compound & space group & system & functional & average volume per atom [Å³/atom] & measured \\
\hline
NaGaP & P-3m1 & - & r2SCAN & 24.2 & - \\
VSn$_{2}$PtS$_{8}$ & P2/m & - & r2SCAN+rVV10 & 20.7 & - \\
HfMoO$_{4}$ & C2/m & - & PBEsol & 11.2 & - \\
SrAu$_{2}$SiSe$_{4}$ & I222 & - & r2SCAN+rVV10 & 26.0 & - \\
LiYbW2O8 & P2/c & - & r2SCAN & 11.9 & volume = 11.82 Å³/atom (diffraction) \\
LaAuSi & I$\bar{4}$m2 & - & r2SCAN & 23.5 & - \\
L21-Ni$_{2}$TiAl & - & - & r2SCAN & 12.5 & - \\
Cd$_{3}$Zn$_{4}$Se$_{7}$ & R3 & - & HSE06 & 25.5 & - \\
CePdGa$_{5}$ & P4/mmm & - & r2SCAN & 18.9 & - \\
V$_{2}$WMn & F$\bar{4}$3m & - & r2SCAN & 13.3 & - \\
FrNp$_{3}$O$_{9}$ & P$\bar{1}$ & - & r2SCAN+U & 17.9 & - \\
Rb$_{2}$CaTa$_{2}$O$_{7}$ & I4/mmm & - & r2SCAN & 14.8 & - \\
Sn$_{5}$W$_{8}$O$_{22}$ & P6$_{3}$/m & - & HSE06 & 13.9 & - \\
Ir2Pd3 & C2/m & - & LDA & 14.0 & - \\
W$_{3}$Se$_{2}$ & I4/mmm & - & r2SCAN+rVV10 & 18.0 & - \\
rock-salt ScSe & Fm-3m & -4.5% biaxial strain in the (111) plane & WC & 19.0 & unstrained ScSe (Fm-3m): volume = 20.09 Å³/atom (diffraction) \\
Zr$_{2}$TiNiPd$_{3}$As$_{4}$ & Pm & - & r2SCAN & 17.1 & - \\
Ge$_{7}$Si & P$\bar{4}$m2 & -0.8% biaxial strain in the (001) plane & GFN1-xTB (tight binding) & 23.9 & - \\
Pt$_{3}$Cu$_{5}$ & P4mm & - & PBEsol & 12.9 & - \\
Mg2GaGe & Amm2 & - & r2SCAN & 19.7 & - \\
Cu$_{3}$ZnAl$_{2}$ & Imma & - & r2SCAN & 12.7 & - \\
Na$_{2}$CdGeSe$_{4}$ & I$\bar{4}$2m & - & optB88-vdW & 24.4 & - \\
Y2MnCo3Ge4 & P-4m2 & - & r2SCAN & 16.3 & - \\
TiNbZn6 & P4/mmm & - & PBEsol & 14.4 & - \\
TaSeS & C2 & - & r2SCAN+rVV10 & 21.7 & - \\
Cr$_{3}$Cu & Cmmm & - & r2SCAN+rVV10 & 11.3 & - \\
CaPd$_{2}$Sn & R$\bar{3}$m & +4.5% uniaxial strain along [1-100] & PBEsol & 20.4 & - \\
OsGaIn & I4mm & - & PBEsol & 16.1 & - \\
LiScBi$_{2}$O$_{6}$ & R3 & - & SevenNet-0 (machine-learned potential) & 14.0 & - \\
Tl$_{3}$Ho$_{2}$ScS$_{6}$ & C2/m & - & r2SCAN+rVV10 & 24.5 & - \\
Sr$_{8}$InN$_{4}$ & R$\bar{3}$m & - & PET-OMat-S (machine-learned potential) & 32.1 & - \\
OsO4 & I-42m & at 6 GPa & rVV10 & 12.9 & OsO4 (C2) at ambient pressure: volume = 16.43 Å³/atom (diffraction) \\